Simulation summary

Task: estimate the r2SCAN+rVV10 with HSE06 band edges result for zirconium substituting for actinium in Rb3Ac2BiS6 (C2/m) (remark: further charges may be stable).
Answer: zero-phonon line for hole capture in charge state 0 2.95 eV, Franck–Condon shift for hole capture at charge 0 0.52 eV, average phonon energy for hole capture in charge state 0 29 meV, lower bound on the HR factor for hole capture at charge 0 18.1, classical nonradiative hole-trapping barrier (defect charge 0 before capture) 2.82 eV and free-to-bound emission peak (radiative hole capture, initial q = 0) 2.43 eV

Task: estimate the r2SCAN+U result for Cs2VF6 (Cmcm).
Answer: V local moment 0.76 Bohr magnetons

Q: What does r2SCAN with HSE06 band edges give for the barium self-interstitial in Ba3Hf2O7 (I4/mmm)?
A: The unpaired-spin count for q = +2 is 0.00, the unpaired-spin count for q = +1 is 1 and the unpaired-spin count for q = 0 is 0.00.

Task: estimate the HSE06 result for Tl2MnGeTe4 (I-42m).
Answer: theoretical band gap 0.8 eV

In experiments on unstrained MoTe2 (P63/mmc), the highest zone-centre phonon is 290 cm⁻¹ (micro-Raman).
Task: estimate the r2SCAN+rVV10 result for 2H-MoTe2 (P63/mmc) (uniaxially strained by +2% along [11-20]) (remark: without LO-TO splitting).
Answer: maximum zone-center phonon frequency (no LO-TO splitting) 291 1/cm

Q: What does r2SCAN give for RhPt2Au (R-3m)?
A: The shear modulus μ is 61.9 GPa, the Young's modulus of elasticity is 169 GPa, the Poisson coefficient is 0.37, the density ρ is 18.4 g/cc, the bulk modulus under hydrostatic loading is 213 GPa and the elastic anisotropy index Aᵁ is 0.95.

Task: estimate the r2SCAN with spin–orbit coupling result for holes in the valence band of K2PtH4 (P42/mnm) (remark: The holes are so heavy that they may hop rather than move in bands, which the calculation assumes).
Answer: (S²σ/τ)_max at T = 300 K 4.0 ×10¹⁰ W/(m K² s), (S²σ/τ)_max at T = 600 K 2.8 ×10¹⁰ W/(m K² s) and (S²σ/τ)_max at T = 900 K 2.1 ×10¹⁰ W/(m K² s)

Task: estimate the SOGGA result for C10H22MnN4O16P4 (P-1) (pressurized to 5 GPa).
Answer: magnetic moment per atom 0.1 Bohr magnetons per atom

Task: estimate the r2SCAN result for DyIr2B2 (Fddd).
Answer: ρ × λ (worst axis) 21.2 ×10⁻¹⁶ Ω m²

Task: estimate the revTPSS result for MgCdS2 (R3m) (-0.5% uniaxial strain along [0001]).
Answer: energy relative to the unstrained structure 0.144 meV per atom and σ (uniaxial, tension positive) -0.332 GPa

Task: estimate the r2SCAN result for Cd3BeS4 (I-42m).
Answer: frequency of the highest phonon mode 518 1/cm, maximum ωLO(Γ) 518 1/cm, ⟨ωph⟩ 223 1/cm, Debye characteristic temperature from the first moment of the phonon spectrum 427 K, maximum phonon gap 139 1/cm and ZPE 41.4 meV per atom

Q: What does HLE16 give for RbGeVCl6 (P312)?
A: The largest on-site spin moment is 2.502 Bohr magnetons.